Fe3Ni2P6TeO24 in #146 / r²SCAN+U / effective density of states at the valence band edge at 300 K 3.7e+20 cm⁻³ / separation of the two highest valence bands in the VBM spin channel 0.63 eV / energy separation between the spin-up and spin-down valence-band maxima 0.74 eV
FeCuSe2 in #111 / OFR2 / volume 20 Å³ per atom; vs experimental value: FeCuSe2 (P-42c): volume 21.12 Å³/atom (diffraction)